Computed values

monoclinic perovskite BiMnO3 [C2/c, #15]; r2SCAN+U and PBEsol+U; static relative permittivity: 41.5 [experimental value: static permittivity = 18.5 (monoclinic distorted perovskite, single crystal, 300 K, infrared reflectivity)]